Calculated properties

crystal  symmetry  system  functional  result  experiment
Ni3In  P63/mmc  -  r2SCAN  maximum phonon frequency 267 cm-1; centroid of the phonon DOS 174 cm-1; Debye temp. (from avg. phonon frequency) 333 K; widest phononic band gap 0 cm-1; ZPE 32.3 meV per atom; specific heat capacity at constant volume cV (T = 298 K) 0.322 J/g·K  Debye temperature 297 K (single crystal, calorimetric, low-temperature specific heat)
Au6Pd2Sn  P4_2/mnm, no. 136  -  r2SCAN  principal component of the electric field gradient at the palladium site -4.82 ×10²¹ V/m²; Pd quadrupolar asymmetry parameter ηQ 0.72; unsigned quadrupole coupling constant (QCC) of Pd 76.9 MHz; highest pure quadrupole resonance frequency of palladium 21.3 MHz; principal component of the electric field gradient at the tin site 15.7 ×10²¹ V/m²; Sn quadrupolar asymmetry parameter ηQ 0.49  -
Ru6CuRhAl16  C2/m  +2% biaxial strain in the (001) plane  r2SCAN  electronic density of states near the Fermi level (within about 0.4 eV) 0.240 states/eV per atom; energy relative to the unstrained structure 8.972 meV per atom; mean in-plane normal stress in the tension-positive convention 5.138 GPa  -
Al2Au2Cu5  C2/m, no. 12  -  r2SCAN  interband ε2 at 3 eV 7.2; interband ε2 at 5 eV 5.6  -
ZrNbMo2SiGe  Pm  1 + 1 superlattice  r2SCAN+D3(BJ)-ATM  volume 16.3 Å³ per atom  -
K3La2S6Sm  C2/m, no. 12  -  r2SCAN+rVV10  volume 28.0 Å³ per atom  -
CrIn2O8Te  Cmmm, no. 65  -  r2SCAN  conduction-band density-of-states effective mass 14 m_0; effective density of states in the conduction band at 300 K 1.3e+21 cm^-3; CB1–CB2 separation within the CBM spin channel 0.91 eV; effective mass of a hole (m*h) 6.9 m_0; valence-band density-of-states effective mass 6.2 m_0; effective density of states in the valence band at 300 K 3.8e+20 cm^-3  -
CdI6Pb2  C2/m, no. 12  -  rVV10  hole effective mass (harmonic mean over directions) 0.815 m_0; Hill shear modulus 6.91 GPa; modulus of elasticity (Hill average) 18.27 GPa; Poisson's ratio (Voigt–Reuss–Hill average) 0.322  -